| Element | Ionization energy (kJ/mol) |
|---|---|
| gadolinium | 593 |
| phosphorus | 1012 |
| uranium | 598 |
| copper | 745 |